Simulation summary

Compound; Symmetry; Case; Functional; Remark; Result; measured
Ca2CoIr2; Immm; -; r2SCAN meta-GGA; -; "N(EF) with SOC 0.40 per eV per atom; E_coh (SOC) 4.67 eV per atom"; -
AgGeSiP3; Cm; Sb dopant on a Ge site, growth conditions giving the lowest defect formation energy; r2SCAN with HSE06 band edges; -; "defect formation energy of the +1 charge state for EF at the valence band edge 1.63 eV; defect formation energy of the 0 charge state for EF at the valence band edge 1.56 eV; defect formation energy of the -1 charge state for EF at the valence band edge 1.61 eV"; -
Ba2CuMgV2F14; C2/c; -; r2SCAN+U; -; "principal EFG component Vzz at the V site -8.96 ×10²¹ V/m²; V-site field-gradient asymmetry parameter 0.36; size of the V NMR quadrupolar coupling CQ 11.3 MHz; highest V NQR frequency 2.38 MHz"; -
Ba2Au2In; P4/mbm; -; r2SCAN meta-GGA; -; "Fermi-level DOS projected onto Ba 5d orbitals (per eV per Ba atom) 0.69; Fermi-level DOS projected onto Au 5d orbitals (per eV per Au atom) 0.050; Fermi-level DOS projected onto In 5s orbitals (per eV per In atom) 0.042; Fermi-level DOS projected onto In 5p orbitals (per eV per In atom) 1.19"; -
MoO2 (010) (tugarinovite type) with a TiN (001) overlayer; -; -; r2SCAN+rVV10; this method failed its lab check; "ideal work of separation (W_sep) 1.55 J/m²; work of adhesion (capped at twice the metal surface energy) 1.55 J/m²; equilibrium wetting angle θeq 98 °"; -
CaPd4; Imma; -; r2SCAN meta-GGA; -; electronic density of states at the Fermi level N(EF) 0.75 per eV per atom; -
P42/mnm CoF2(100) on I41/a HfGeO4(001); -; -; r2SCAN+rVV10; -; "separation work 1.40 J/m²; minimum interfacial distance 1.98 Å; interface dipole potential step ΔV 0.70 eV"; -
MgZrN2; R-3m; -; HSE06 hybrid DFT; -; calculated energy band gap 2.05 eV; -
amorphous hafnium yttrium scandium oxide (Y/(Hf+Y+Sc) = 0.27, Sc/(Hf+Y+Sc) = 0.08); -; -; r2SCAN with HSE06's shift; a learned potential made the glass; "calculated optical gap E_opt from Tauc extrapolation 5.527 eV; refractive index (633 nm) 2.078"; -
interface of La0.5Y0.5Al0.25In0.75O3 with KTaO3 on KTaO3(001); -; -; a dielectric-dependent hybrid with spin–orbit coupling; this method failed a lab check: barrier for electrons; conduction band offset ΔEc (positive if lower in La0.5Y0.5Al0.25In0.75O3) -1.622 eV; -
(ClO2)RhF5; P21/c; -; r2SCAN+rVV10; -; "shortest Cl–O distance 1.42 Å; shortest Rh–F distance 1.85 Å"; -
YPO4 (100) (zircon type) with an Au (111) overlayer; -; -; r2SCAN+rVV10; -; metal–substrate distance 2.28 Å; -
K2HgPdBr6; P2_1/c; -; r2SCAN+rVV10; -; "shortest Pd–Br distance 2.46 Å; shortest Hg–Br distance 2.50 Å; shortest K–Br distance 3.28 Å"; -
AlN (10-10) with a RbErS2 (10-11) overlayer; -; -; r2SCAN+rVV10; -; "separation work 0.822 J/m²; minimum interfacial distance 2.23 Å; interface dipole potential step ΔV -2.08 eV"; -
Rb3LaAc2S6; C2/m; -; r2SCAN+rVV10; -; "hole eff. mass (b direction) 2.4 m0; hole effective mass along a direction 30° from [101] 2.7 m0; hole effective mass along a direction 11° from [10−1] 5.1 m0"; -
Ni8Zn3Ga3Sn10; R3m; -; r2SCAN meta-GGA; -; cell volume per atom 17.8 Å^3/atom; -
Hf-terminated SrHfO3 (101) (orthorhombic perovskite type) with a TiAl (101) overlayer; -; -; r2SCAN+rVV10 with HSE06 band edges; -; electron Schottky barrier 1.78 eV; -
ScPdLiAl; F-43m; on the lattice of ScNiLiAl; r2SCAN meta-GGA; -; "density of states N(E) averaged over approximately EF ± 0.2 eV 0.722 states/eV per atom; mean Fermi speed 3.323 10⁵ m/s; Hill shear modulus 62.04 GPa; E_Hill 162.3 GPa; elastic modulus C11 197.8 GPa; elastic modulus C12 112.7 GPa"; -
Sc4GeAsSe2; P2/m; -; r2SCAN meta-GGA; -; maximum ρλ over the transport axes 24.7 ×10⁻¹⁶ Ω m²; -
aluminum arsenate; I4_1md; -; r2SCAN meta-GGA; -; "band gap pressure coefficient 32.6 meV/GPa; calculated band gap volume deformation potential -7.43 eV; calculated change in the smallest direct energy gap per unit volumetric strain -7.43 eV; bulk modulus (K) 228 GPa"; AlAsO4 (trigonal, P3121): bulk modulus = 36 GPa
CoPtSi; P6_3/mmc; -; DFT (PBEsol); -; cell volume per atom 12.2 Å^3/atom; -
β-FeB; Pnma; -; r2SCAN meta-GGA; -; bulk modulus B 238 GPa; bulk modulus = 248 GPa (powder, X-ray diffraction in a diamond anvil cell to 24 GPa)
Rb2Mg(SeO3)2; R-3m; -; HSE06 hybrid DFT; -; "calculated direct gap Eg^dir 6.15 eV; calculated SOC-corrected band gap 6.10 eV"; -
Fe5Ni4; I4/mmm; -; r2SCAN meta-GGA; -; "net magnetization 1.94 T; Fermi-level spin polarization -67 %"; -